Measurements on CsInTe2 (C2/c) find a volume of 42.56 Å³/atom (293 K, diffraction). CsInTe2 (C2/c) was studied in r2SCAN+rVV10, where its volume equals 42.9 Å³/atom.